| Compound | Symmetry | System | measured | Theory | Result |
|---|---|---|---|---|---|
| orthorhombic Al4 Ni1 Sc1 | Cmcm | - | - | DFT (r2SCAN) | net magnetization 0.00 μB/atom |
| trigonal ordered In₀.₇₅Ga₀.₂₅Se₀.₇₅S₀.₂₅ | P3m1 | neutral point defect V_In (next to 1 In and 3 Se), 32-atom supercell, referenced to the pure elements | - | rVV10 | E_form 2.57 eV |
| lautite (CuAsS) | Pnma | - | CuAsS (lautite, Pna21): density = 4.9 g/cm³ (measured) | r²SCAN+rVV10 | density ρ 4.96 g/cm³; ΔE vs. competing phases -22 meV/atom; atomisation energy per atom 3.66 eV per atom |
| celestine (SrSO₄) | - | - | formation enthalpy = -345.3 kcal/mol (celestite, 298 K) | DFT (r2SCAN) | E_form -2.42 eV per atom |
| orthorhombic B3 In1 N4 | Imm2 | pressurized to 3 GPa | - | optB86b-vdW | theoretical band gap E_g 0.67 eV |
| monoclinic F6 Hg1 Mg2 | C2/m | - | - | DD-RSH-CAM with spin-orbit coupling | theoretical band gap E_g 8.42 eV |
| monoclinic Fe1 P1 S3 | C2/m | sheet, 1-layer | - | rev-vdW-DF2 | energy of cleavage 0.32 J m⁻² |
| AlB2P2As | I-4m2 | +1.5% uniaxial strain along [001] | - | WC | theoretical lowest direct bandgap 0.647 eV |
| zinc-blende BeSe | F-43m | - | - | GFN1-xTB (tight binding) | atomic volume 17.0 Å^3/atom |
| InGaHfS5 | P-3m1 | - | - | r²SCAN+rVV10 | net magnetization 0.00 μB/atom |
| trigonal ordered Mg₀.₅Zn₀.₅Se | P3m1 | biaxially strained by +2% in the (0001) plane, cell otherwise fixed | - | DFT (PBEsol) | electron band mass 0.12 m₀ |
| tetragonal Al3 Na1 P2 Se2 | P4̄m2 | - | - | hybrid DFT (HSE06) | theoretical band gap E_g 2.60 eV |
| BAs grown at 880 °C (anion share 0.2) with Be at a doping level of 10^19.55 cm⁻³ | - | - | - | VASP (PBEsol with hybrid band edges) | log₁₀ of the free-hole density n_h in cm⁻³ 19.55; acceptor ionization energy 0.0474 eV; dopant supersaturation 0.179 eV |
| orthorhombic F2 O2 Tl1 V1 | Pbcm | - | - | DFT (r2SCAN) | E_form -2.47 eV per atom |
| monoclinic Br2 Nb1 Se2 | C2/m | - | - | DFT (r2SCAN) | effective electron mass m_n* in the direction of lowest mass 0.27 m₀; electron effective mass in the heaviest direction 7.72 m₀; m*_DOS,e 4.86 m₀; energy separation to the next conduction band at the CBM 1.00 eV; smallest splitting between the lowest and next conduction bands near the conduction band minimum 0.77 eV; hole effective mass in the lightest direction 0.91 m₀ |
| Cd1 Te1 | - | biaxially strained by +1% in the (001) plane, cell otherwise fixed | unstrained Cd1 Te1 (zincblende, F-43m): electron mass = 0.11 m_e (300 K) | GLLB-SC | electron band mass 0.08 m₀ |
| fluorite-type CoSi₂ | - | pressurized to 20 GPa | CoSi2 (Fm-3m) at ambient pressure: resistivity = 15 μΩ cm (single crystal, 298 K, high residual resistivity from defects) | DFT (PBEsol) | electron-phonon resistivity at 300 K 7.0 uOhm cm |
| Li2EuSiO4 | I-42m | - | - | DFT (PBE) | max. atomic moment 6.70 Bohr magnetons; saturation magnetisation μ_0M_s 0.90 T; energetic preference for ferromagnetism over the lowest-lying alternative ordering 1.8 meV per magnetic atom |
| rhombohedral Ge2 Mg1 O6 Sr1 | R3 | - | - | a calculation of effective masses (r²SCAN on HSE06's structure, without spin-orbit coupling) | hole effective mass in the lightest direction 3.14 m₀; highest hole effective mass in any crystal direction 10.91 m₀; splitting between the top two valence bands at the VBM 0.23 eV; smallest splitting between the lowest and next conduction bands near the conduction band minimum 3.00 eV; minimum splitting between the top two valence bands near the VBM 0.02 eV |
| pyrochlore KOs₂O₆ | - | - | - | DFT (PBE) | net magnetization 0.00 μB/atom |
| monoclinic Pt1 Rb1 Tl1 | P2₁/m | - | - | DFT (r2SCAN) | atomic volume 32.7 Å^3/atom |
| rhombohedral Ge1 I3 Tl1 | R3m | - | - | optB86b-vdW | density ρ 5.30 g/cm³; ΔE vs. competing phases 86 meV/atom |
| Ba2CoF6 | I4/mmm | - | - | DFT (r2SCAN) | max. atomic moment 2.53 Bohr magnetons; saturation magnetisation μ_0M_s 0.00 T; energetic preference for ferromagnetism over the lowest-lying alternative ordering -58 meV per magnetic atom |
| NbMoCSi | P3m1 | - | - | DFT (PBEsol) | atomic volume 12.9 Å^3/atom |
| RbN3 | P4/mmm | - | - | DFT (PBEsol) | lowest zone-center optical phonon frequency (negative if imaginary) 97.15 cm-1; average ε_∞ 2.538; mean long-wavelength refractive index 1.593; birefringence Δn (n_e − n_o) 0.412 |
| tetragonal Ba1 Be1 Ge1 O4 | I4̄ | - | - | DFT (r2SCAN) | maximum thickness-mode coupling k_t² for longitudinal bulk acoustic waves 3.6 %; highest longitudinal piezoelectric stress constant 0.61 C/m²; hydrostatic piezoelectric charge coefficient 0.0 pC/N |
| hexagonal Ag1 As1 Yb1 | P6̄2m | - | - | PET-OMat, quasi-harmonic to first order (on a structure that the potential relaxed and DFT didn't) | MLIP-predicted mode-averaged Gruneisen parameter at T = 300 K 2.32 |
| orthorhombic Ge1 La1 Rh1 Si1 | Cmcm | - | - | DFT (r2SCAN) | density ρ 7.14 g/cm³; atomisation energy per atom 5.48 eV per atom; total density of states (TDOS) at E_F 0.438 per eV per atom |
| cubic GaN | - | - | band gap = 3.3 eV (zincblende, low temperature) | WC+SOC | theoretical band gap E_g 1.70 eV |
| zinc-blende AlP | F-43m | - | bulk modulus = 95 GPa | DFT (PBEsol) | bulk elastic modulus 87 GPa |
| monoclinic Fe1 O4 P1 | Cc | - | Fe1 O4 P1 (P3121): volume = 13.94 Å³/atom (diffraction) | r²SCAN+U | atomic volume 16.7 Å^3/atom |
| monoclinic Cl2 Nb1 Se2 | C2/m | - | - | DFT (PBE) | E_form -0.97 eV per atom |